DFT results

* Pt3Cd7 in Imm2: DFT (r2SCAN) average volume per atom 22 Å^3/atom
* silicon disulfide in Pnnm: DFT (r2SCAN) average volume per atom 17 Å^3/atom; vs measured: SiS2 (I-42d): volume 21.34 Å³/atom (diffraction)
* NbMnRuAl in F-43m: DFT (r2SCAN) average volume per atom 15 Å^3/atom
* Nb2MoTe4 in P-1: r²SCAN+rVV10 average volume per atom 24 Å^3/atom
* K2NiF4-type barium orthostannate: PET-MAD-S 1.6 (machine-learned potential) average volume per atom 16 Å^3/atom; vs measured: volume 16.17 Å³/atom (diffraction)
* RbC8 in Fddd: DFT (PBEsol) average volume per atom 13 Å^3/atom
* RbAgHgCl5 in C2/c: r²SCAN+rVV10 average volume per atom 28 Å^3/atom
* La2Ag2O2TeS in P4mm: DFT (r2SCAN) average volume per atom 21 Å^3/atom
* V2CuC in R3m: PET-OMAD-S (machine-learned potential) average volume per atom 11 Å^3/atom
* Rb2NaCeBr6 in P21/c: r²SCAN+U average volume per atom 36 Å^3/atom
* PrZn2PN4 in I-42m: DFT (r2SCAN) average volume per atom 12 Å^3/atom
* α-tetraphosphorus pentasulfide: r²SCAN+rVV10 average volume per atom 24 Å^3/atom; vs measured: P4S5 (P21/m): volume 23.20 Å³/atom (diffraction)
* In3GaP2Sb2 in R3m, +1.2% biaxial strain in the (0001) plane: SevenNet-0 (machine-learned potential) average volume per atom 30 Å^3/atom
* Cr2Ni9Al in P4/mmm: DFT (r2SCAN) average volume per atom 11 Å^3/atom
* Sc2InS in R3m: optB88-vdW average volume per atom 21 Å^3/atom
* Sr-åkermanite (strontium magnesium disilicate): BEEF-vdW average volume per atom 14 Å^3/atom; vs measured: volume 13.81 Å³/atom (293 K, diffraction)